[HSE06 hybrid DFT] Sm3AuO6 (P-1) (remark: 4f levels left out): theoretical bandgap energy = 3.5 eV
[HISS] cubic Hf3N4, -2.4% axial strain in the [111] direction: theoretical bandgap energy = 2.4 eV [experiment: unstrained Hf3N4 (I-43d): band gap 2.05 eV (soft X-ray absorption and emission spectroscopy)]
[r2SCAN+D4] orthorhombic NaB15 (Imma): theoretical bandgap energy = 0.0 eV
[HSE06 hybrid DFT] Sn3Zn3Se5Te (P3m1): theoretical bandgap energy = 0.5 eV